Computed values

LiBa4AuC2O10 [I-42m]
functional: MACE-MPA-0 (machine-learned potential)
E_f: -2.2 eV/atom

Na3Tl(PO4)2 [C2/m]
functional: r²SCAN
E_f: -2.2 eV/atom

tetragonal Ti₂IrPtNi₂Al₂ [P4̄m2]
functional: SOGGA
E_f: -0.8 eV/atom

CdGaSbTe [R3m]
functional: r²SCAN
E_f: -0.4 eV/atom

monoclinic Na₃ThTi₂Te₆ [C2/m]
functional: r²SCAN+rVV10
E_f: -1.1 eV/atom

trigonal Sr₃Au₄Zn₂Al₂ [P3̄m1]
functional: r²SCAN
E_f: -0.6 eV/atom

hexagonal UPt₃
functional: r²SCAN
E_f: -0.9 eV/atom

triclinic MgZnNiPtS₄ [P1]
functional: r²SCAN+rVV10
E_f: -0.7 eV/atom

orthorhombic TaW₃Ir₄Pt₄ [Amm2]
functional: r²SCAN
E_f: -0.4 eV/atom

monoclinic SrMg₂In₃Pd₂ [Cm]
functional: r²SCAN
E_f: -0.6 eV/atom

orthorhombic Tl₂CeF₆ [Immm]
functional: r²SCAN
E_f: -3.1 eV/atom

orthorhombic BaPbO₂ [Pmc2₁]
functional: rSCAN
remark: doubtful: it includes the strain energy of another functional's geometry
E_f: -2.0 eV/atom

β-GeS2 [P21/c]
functional: PBE+D3
E_f: -0.3 eV/atom
experiment: formation enthalpy -125 kJ/mol, or -0.431 eV per atom (at 298 K, by fluorine bomb calorimetry)

tetragonal Ba₂Pt₄AgGe₃ [P4̄m2]
functional: r²SCAN
E_f: -0.7 eV/atom

orthorhombic SiSSe [I2₁2₁2₁]
functional: LDA
E_f: -0.6 eV/atom

orthorhombic Ag₂Au₃Zn₂ [Immm]
functional: r²SCAN
E_f: -0.1 eV/atom

trigonal AuSbAs [P3m1]
functional: SevenNet-l3i5 (machine-learned potential)
E_f: 0.0 eV/atom

Au2RuSe3 [P63/mmc]
functional: r²SCAN+rVV10
E_f: 0.0 eV/atom

hexagonal Ga₄Se₃S [P6₃mc]
functional: rev-vdW-DF2
E_f: -0.6 eV/atom

orthorhombic In₃AlNSb₃ [Amm2]
functional: PET-MAD-S 1.6 (machine-learned potential)
E_f: 0.0 eV/atom

orthorhombic La₃Ag₂Zn₂Si₄ [Immm]
functional: r²SCAN
E_f: -0.6 eV/atom

CeAl2 [Fd-3m]
functional: PBE+D3
E_f: -0.4 eV/atom
experiment: formation enthalpy -150 kJ/mol (powder, 300 K, direct isoperibol calorimetry)

orthorhombic Nb₃Ru [Immm]
functional: r²SCAN+SOC
remark: doubtful: it includes the strain energy of another functional's geometry
E_f: -0.2 eV/atom

tetragonal Ca₂NiCoN₂ [P4₂/mnm]
functional: r²SCAN
E_f: -0.7 eV/atom

trigonal Sn₂As₂Te₅ [P3̄m1]
functional: r²SCAN+rVV10
E_f: -0.1 eV/atom

monoclinic IrRhPt₁₀ [C2/m]
functional: r²SCAN-L
E_f: 0.0 eV/atom

rhombohedral YInO₃ [R3̄]
functional: r²SCAN
E_f: -2.8 eV/atom

cubic Mn₄Zn₉ [I4̄3m]
functional: r²SCAN
E_f: 0.0 eV/atom

hexagonal Y₃IrAl₃Si₂ [P6̄2m]
functional: r²SCAN
E_f: -0.9 eV/atom

tetragonal Ti₂NbSi₂ [P4/mbm]
functional: rev-vdW-DF2
E_f: -0.8 eV/atom

monoclinic Cs₂UO₂(NO₃)₄ [P2₁/c]
functional: r²SCAN+rVV10
E_f: -1.3 eV/atom

Mn8N [P42/mnm]
functional: r²SCAN
E_f: -0.2 eV/atom